Calculated properties

MACE-MPA-0 (machine-learned potential) predicts that Na4SeO5 [I4, no. 79] has a V/N of 13 Å³/atom. DFT-HSE06 predicts that MgSnO3 (magnesium metastannate) [Cmcm, no. 63] has a V/N of 11 Å³/atom. MACE-MPA-0 (machine-learned potential) gives Ru3OsTe4Se4 [C2/m, no. 12] (uniaxial strain ε = +1.5% along [100]) a V/N of 22 Å³/atom. DFT-r2SCAN gives La2Sc2Ge2O [I4/mmm, no. 139] a V/N of 22 Å³/atom. DFT-r2SCAN gives Ba3Mg [Cmcm] a V/N of 53 Å³/atom. r2SCAN+U predicts that LaMn4Am3O12 [Pm, no. 6] has a V/N of 12 Å³/atom. DFT-r2SCAN predicts that Ba4Cr2NbS9 [P321, no. 150] has a V/N of 24 Å³/atom. DFT-r2SCAN predicts that pyrite-type osmium dioxide has a V/N of 10 Å³/atom. Experimentally, OsO2 (P42/mnm) has a volume of 10.75 Å³/atom (diffraction). DFT-r2SCAN predicts that Mg3MnCo8 [R3m, no. 160] has a V/N of 13 Å³/atom. MACE-MPA-0 (machine-learned potential) gives LaCe2Sn3Bi6 [C2/m, no. 12] a V/N of 30 Å³/atom. DFT-r2SCAN gives MgPd6Al8 [R-3, no. 148] a V/N of 16 Å³/atom. DFT-r2SCAN predicts that TiV4Mn5 [P4/mmm, no. 123] has a V/N of 13 Å³/atom.